Values from experiment

YbC2 (α, tetragonal CaC2 type, I4/mmm, 6 atoms per cell) was studied experimentally, and its volume of the conventional unit cell equals 81 Å³. KMnC3N3 (P21/c, 32 atoms per cell, 293 K, diffraction) was studied experimentally, and its volume of the conventional unit cell equals 526 Å³. As measured, LiVO2 (layered, R-3m, hexagonal axes, Z = 3) is found to have a volume of the conventional unit cell of 103 Å³. Pd3Pb (L1_2, Pm-3m, 4 atoms per cell) was studied experimentally, and its volume of the conventional unit cell equals 66 Å³. As measured, TbH2 (Fm-3m, 12 atoms per cell, diffraction) is found to have a volume of the conventional unit cell of 144 Å³. As measured, MgPbF6 (R-3, hexagonal axes, Z = 3) is found to have a volume of the conventional unit cell of 333 Å³. FeNi3 (L1_2, Pm-3m, 4 atoms per cell) was studied experimentally, and its volume of the conventional unit cell equals 45 Å³. CsMgPH12O10 (F-43m, Z = 4, 295 K, diffraction) was studied experimentally, and its volume of the conventional unit cell equals 1010 Å³.